[DFT (PBEsol)] CN₃Nb₂Ta₂ (P3m1): volume = 10.8 Å³/atom
[r2SCAN meta-GGA] TlZnP3O9 (Pbcm): volume = 14.2 Å³/atom [expt.: volume = 14.10 Å³/atom (diffraction)]
[r2SCAN meta-GGA] CaLiS₃Y (C2/m): volume = 21.2 Å³/atom
[MS1] ordered HfTa₁.₅Nb₀.₅C₃ (P-3m1): volume = 11.4 Å³/atom
[r2SCAN+rVV10] O₈PW₂ (P2₁2₁2₁): volume = 13.7 Å³/atom [expt.: volume = 13.69 Å³/atom (diffraction)]
[r2SCAN meta-GGA] BaCaSr₄ (C2/m): volume = 56.3 Å³/atom
[AM05] AuGeLaZn₂ (I4mm): volume = 19.6 Å³/atom
[rev-vdW-DF2] LaPtTe (P-6m2): volume = 25.8 Å³/atom
[vdW-DF2] Pd₂PtTi (P4/mmm): volume = 16.5 Å³/atom
[r2SCAN meta-GGA] Ge₂LaPaPt₂ (P-3m1): volume = 21.6 Å³/atom
[DFT (PBEsol)] β-LaS₂: volume = 22.1 Å³/atom [expt.: volume = 22.93 Å³/atom (diffraction)]
[r2SCAN+rVV10] O₅Pd₃Sn (Cmmm): volume = 12.6 Å³/atom
[DFT (PBEsol)] Ti4NiCu3 (P4mm): volume = 13.6 Å³/atom
[r2SCAN meta-GGA] Co₄Rh (I4/m): volume = 11.7 Å³/atom
[HSE06 hybrid DFT] CaP₂ (P2₁/m) (remark: doubtful: it relaxed to a cell whose proportions differ from the given one's by over 8%): volume = 20.3 Å³/atom
[r2SCAN meta-GGA] FeNi₃Rh (P1): volume = 11.6 Å³/atom
[r2SCAN meta-GGA] Rh₄SnZn₃ (P4/mmm): volume = 14.1 Å³/atom
[r2SCAN meta-GGA] ScGaInAlN4 (Pm), 1 + 1 superlattice: volume = 12.9 Å³/atom
[rVV10] ordered HfMoS₀.₅Se₂.₅Te (Pm): volume = 24.1 Å³/atom
[r2SCAN meta-GGA] CNb₃Ti₂ (P2₁/m), spin-unpolarized: volume = 15.5 Å³/atom
[r2SCAN meta-GGA] Hf₃Se (Cmcm): volume = 20.0 Å³/atom
[MACE-MPA-0 (machine-learned potential)] FeTa₅ (P4/mmm): volume = 17.0 Å³/atom
[TM] GaNTi₂ (R-3m): volume = 12.9 Å³/atom
[r2SCAN+U+rVV10] Cl₈Ni₂Rb₃ (C2): volume = 28.6 Å³/atom